We ran GGA-PBEsol on CsORb [#119] (biaxially strained by -0.5% in the (001) plane) and found that its computed largest energy gap near the Fermi level is 1.650 eV and its computed energy gap between occupied and unoccupied states is 1.650 eV. When MgO2Zn [#8] ((10-10) biaxial strain ε = -1.5% (a {211} plane of the underlying cubic structure)) is calculated with PBE+D3(BJ), the computed largest energy gap near the Fermi level is 1.769 eV and the computed energy gap between occupied and unoccupied states is 1.769 eV. Experimentally, MgO2Zn (alloy, P63mc) has a band gap of 4.5 eV (film). We ran mBJ on an As_Ge center (next to 3 Ge and 1 Si) in GeSi [#8] (sublattice concentration 1/18) and found that its computed largest energy gap near the Fermi level is 0.959 eV and its computed energy gap between occupied and unoccupied states is 0.000 eV. Experiment gives Si0.5Ge0.5 (alloy, amorphous) an optical gap of 1.45 eV (film, hydrogenated a-Si,Ge:H, about 50 at.% Ge, glow discharge, Tauc plot). When sellaite (magnesium fluoride) is calculated with HSE06, the computed largest energy gap near the Fermi level is 9.401 eV and the computed energy gap between occupied and unoccupied states is 9.401 eV. When it is measured, the band gap is 12.0 eV. When Sb substituting for Se in WMo3Se2Te6 [Imm2] (1 in 4) is calculated with r²SCAN+rVV10, the computed largest energy gap near the Fermi level is 0.624 eV and the computed energy gap between occupied and unoccupied states is 0.000 eV. We ran LDA on a Li_i^{0} center in MoS8W3 [#25] (simulation box of 24 atoms) and found that its computed largest energy gap near the Fermi level is 0.725 eV and its computed energy gap between occupied and unoccupied states is 0.000 eV. In experiments on Mo0.25W0.75S2 (alloy, P63/mmc), the band gap is 2.27 eV (1 layer, 300 K, scanning tunnelling spectroscopy). We ran GGA-PBE on a Bi_Mg center in FeH8Mg2Sr [#164] (sublattice concentration 1/6) and found that its computed largest energy gap near the Fermi level is 0.863 eV and its computed energy gap between occupied and unoccupied states is 0.000 eV. We ran LDA on a neutral Se vacancy (site 2 of 5) in TeSe5 [P1] (30-atom cell) (remark: doubtful) and found that its computed largest energy gap near the Fermi level is 0.246 eV and its computed energy gap between occupied and unoccupied states is 0.000 eV. When a Mg_Ge^{0} center in Ga2GeMgN4 [#82] (simulation box of 32 atoms) is calculated with r²SCAN, the computed largest energy gap near the Fermi level is 2.168 eV and the computed energy gap between occupied and unoccupied states is 0.000 eV. We ran GLLB-SC on a Te_Se center in a sheet of GaInSSe (sublattice concentration 1/9) and found that its computed largest energy gap near the Fermi level is 2.125 eV and its computed energy gap between occupied and unoccupied states is 2.125 eV. We ran PBE+D3 on a Ge_B center in chalcopyrite BCuS2 (sublattice concentration 1/8) and found that its computed largest energy gap near the Fermi level is 0.847 eV and its computed energy gap between occupied and unoccupied states is 0.000 eV. As measured, BCuS2 (I-42d) has an optical gap of 3.61 eV (at an unstated temperature, by diffuse reflectance, on a powder). When HAlO2 [Pa-3] is calculated with HSE06+D3(BJ), the computed largest energy gap near the Fermi level is 7.391 eV and the computed energy gap between occupied and unoccupied states is 7.391 eV. When a neutral Cd-on-Zn antisite (site 3 of 4) in CdZn4S4Se [Cm] (30-atom cell) is calculated with HSE06@PBE, the computed largest energy gap near the Fermi level is 1.586 eV and the computed energy gap between occupied and unoccupied states is 1.586 eV. We ran GGA-PBE on a V_O^{0} center (site 2 of 2) in Ge2HfO8Zr [#5] (simulation box of 24 atoms) (remark: doubtful: it relaxed to a cell whose proportions differ from the given one's by over 8%) and found that its computed largest energy gap near the Fermi level is 2.669 eV and its computed energy gap between occupied and unoccupied states is 2.669 eV. When Li2TaNbO6 [R3] is calculated with HSEsol, the computed largest energy gap near the Fermi level is 4.952 eV and the computed energy gap between occupied and unoccupied states is 4.952 eV. When a Mg_Ga center (site 2 of 2) in AlAs3GaIn [#8] (sublattice concentration 1/6) is calculated with r²SCAN, the computed largest energy gap near the Fermi level is 1.010 eV and the computed energy gap between occupied and unoccupied states is 0.000 eV.